{"compound": "hexagonal C4Re3ScV2", "space_group": "P63/mmc, No. 194", "method": "r²SCAN", "calculated bandgap [eV]": 0.00}
{"compound": "UScPt6", "space_group": "P4/mmm", "method": "r²SCAN", "calculated bandgap [eV]": 0.00}
{"compound": "tetragonal AsCuIn2S2", "space_group": "I-4m2, No. 119", "method": "HSE", "calculated bandgap [eV]": 0.64}
{"compound": "monoclinic Mg2NiO8Ta2", "space_group": "C2/c, No. 15", "method": "HSE", "calculated bandgap [eV]": 4.92}
{"compound": "monoclinic Ni8RhTi2", "space_group": "C2/m, No. 12", "method": "GGA-PBEsol", "calculated bandgap [eV]": 0.00}
{"compound": "monoclinic CrMgO5Si", "space_group": "C2/c, No. 15", "method": "HSE", "calculated bandgap [eV]": 1.59}
{"compound": "tetragonal Br6TeTl2", "space_group": "P4/mnc, No. 128", "system": "cell and ions relaxed in r2SCAN+rVV10", "method": "CAM-B3LYP", "calculated bandgap [eV]": 5.00, "measured": "optical gap 2.06 eV (optical)"}
{"compound": "L12 Fe3Ga", "system": "+2% equibiaxial strain in (001), other strain components zero", "method": "GGA-PBEsol", "calculated bandgap [eV]": 0.00}
{"compound": "Ni2CrSe4", "space_group": "P-1", "method": "HSE", "calculated bandgap [eV]": 0.00}
{"compound": "triclinic ordered GeSe0.25S0.75", "space_group": "P-1, No. 2", "method": "HSE", "calculated bandgap [eV]": 1.63}
{"compound": "tetragonal Ir2NbNi", "space_group": "P4/mmm, No. 123", "method": "r²SCAN", "calculated bandgap [eV]": 0.00}
{"compound": "tetragonal Cu4Te4Zr", "space_group": "I-42m, No. 121", "system": "using the Cu4TiTe4 cell parameters", "method": "r²SCAN+SOC", "calculated bandgap [eV]": 1.17}